Simulation summary

In experiments on CdP2 (P43212), the band gap is 2.02 eV (single crystal, 293 K).
Task: estimate the LDA result for CdP2 (space group I4122).
Answer: calculated smallest direct gap 1.536 eV

Task: estimate the HSE06 result for InZnPTe (space group #160).
Answer: calculated smallest direct gap 1.288 eV and m_h* (harmonic average over directions) 0.216 m_0

Q: What does HSE06 give for V3Li2NaO6 (space group #8) (at the lattice parameters of NaLi2Nb3O6)?
A: The calculated smallest direct gap is 0.691 eV.

Task: estimate the HSE06 result for Ba3SSe2 (space group #71) (shear strain of +4.5% between the [001] and [100] directions).
Answer: calculated smallest direct gap 3.077 eV, m_h* (harmonic average over directions) 0.524 m_0, E_strained − E_unstrained 8.186 meV per atom and σ_shear 1.660 GPa

Q: What does HSE06 give for CoZnCsH6 (space group #149)?
A: The calculated smallest direct gap is 3.588 eV.

Q: What does r2SCAN+D4 give for C6H5BrN2 (space group #2) (at a pressure of 4 GPa)?
A: The calculated smallest direct gap is 1.980 eV.

Task: estimate the r2SCAN result for ZnNa2SiSe4 (space group #82) (at a pressure of 4 GPa).
Answer: calculated smallest direct gap 2.905 eV

Task: estimate the HSE06 result for BiSrCsBr6 (space group #149).
Answer: calculated smallest direct gap 4.509 eV

In the lab, bulk AgGaS2 (chalcopyrite, I-42d) shows a band gap of 2.69 eV (300 K, direct).
Task: estimate the HSE06 result for the (100) surface plane of silver thiogallate (space group #31) (5.8 Å slab).
Answer: calculated smallest direct gap 2.907 eV

Experiment gives unstrained CdSe (zincblende, F-43m) a band gap of 1.7 eV (300 K).
Task: estimate the LDA result for zinc-blende cadmium selenide (+2.4% biaxial strain parallel to (110)) (remark: doubtful: the gap is so narrow that the bands may be crossed or inverted).
Answer: calculated smallest direct gap 0.093 eV

Q: What does revPBE0 give for ordered Ge0.5Si0.5C (space group #187) (uniaxial ε_[1-100] = +1.5%, ε_⊥ = 0)?
A: The calculated smallest direct gap is 3.054 eV.

Q: What does r2SCAN give for Al2InBSb4 (space group #115) (remark: doubtful: the gap is so narrow that the bands may be crossed or inverted)?
A: The calculated smallest direct gap is 0.089 eV.

Task: estimate the HSE06 result for ordered Sc0.25In0.25Al0.5N (space group #10).
Answer: calculated smallest direct gap 3.207 eV and m_h* (harmonic average over directions) 0.555 m_0

Task: estimate the HSE06 result for SnGe5Se5Te (space group #156) (at a pressure of 1.5 GPa).
Answer: calculated smallest direct gap 0.581 eV

Q: What does HSE06 give for Cd6S5Se (space group #160) (at a pressure of 0.5 GPa)?
A: The calculated smallest direct gap is 1.765 eV.

Q: What does r2SCAN give for La3CuSnSe7 (space group P63) (+1% biaxial strain in the (0001) plane)?
A: The calculated smallest direct gap is 1.698 eV.

Q: What does HSE06 give for ordered ZnSn0.5Ge0.5N2 (space group #31) (+2.25% biaxial strain parallel to (010), zero out-of-plane strain)?
A: The calculated smallest direct gap is 1.760 eV, the E_strained − E_unstrained is 14.89 meV per atom and the average in-plane stress (tensile positive) is 8.393 GPa.

Task: estimate the r2SCAN+D3(BJ)+SOC result for HgZn2Te3 (space group #1) (+2.4% uniaxial deformation along [001]).
Answer: calculated smallest direct gap 0.486 eV

Task: estimate the HSE06 result for Na4H2O2BrCl (space group #6) (uniaxial ε_[010] = -3%, ε_⊥ = 0).
Answer: calculated smallest direct gap 4.789 eV, E_strained − E_unstrained 3.279 meV per atom and uniaxial stress (tension positive) -2.219 GPa

Q: What does LDA (VWN) give for orthorhombic silicon disulfide (space group #72) (+2% uniaxial deformation along [001])?
A: The calculated smallest direct gap is 3.132 eV.

Q: What does HSE06 give for mohite (dicopper tin trisulfide) (at a pressure of 3 GPa)?
A: The calculated smallest direct gap is 0.852 eV.

Task: estimate the HLE16 result for ZrIn2Se3 (space group #11) (+2.4% biaxial strain parallel to (010)).
Answer: calculated smallest direct gap 0.371 eV

Task: estimate the PBEsol result for SnPbBaO4 (space group #36).
Answer: calculated smallest direct gap 2.828 eV

Task: estimate the PBE0-1/3+SOC result for PtK2Se2 (space group #36).
Answer: calculated smallest direct gap 3.796 eV

Q: What does PBEsol give for SnPtYLi (space group #216)?
A: The calculated smallest direct gap is 1.427 eV.

Task: estimate the HSE06 result for Zr3Si3N8 (space group R3).
Answer: calculated smallest direct gap 3.610 eV

Q: What does HSE06 give for ordered Ta1.5Nb0.5O5 (space group #1) (+3% uniaxial deformation along [100])?
A: The calculated smallest direct gap is 4.594 eV.

Experimentally, unstrained ZnS (8H, P63mc) has a band gap of 3.83 eV.
Q: What does HSE06 give for 8H-ZnS (space group P63mc) (+1.6% biaxial strain in the (11-20) plane)?
A: The calculated smallest direct gap is 3.210 eV.

Task: estimate the HSE06+D3(BJ) result for C6Al2Cl10N2Se4 (space group #2).
Answer: calculated smallest direct gap 1.185 eV

Q: What does evGW0@r2SCAN give for RbAuF6 (space group R-3)?
A: The calculated smallest direct gap is 7.524 eV.

As measured, unstrained TeO2 (alpha-TeO2 (paratellurite), P41212) has a smallest direct gap of 3.79 eV (powder, diffuse reflectance spectroscopy).
Task: estimate the r2SCAN result for tellurium dioxide (space group #43) (+1% uniaxial deformation along [010]).
Answer: calculated smallest direct gap 4.327 eV

In the lab, GaP (wurtzite, P63mc) shows a band gap of 2.13 eV (nanostructure, 4 K).
Q: What does PBEsol give for wurtzite gallium(III) phosphide (space group #186)?
A: The calculated smallest direct gap is 1.293 eV.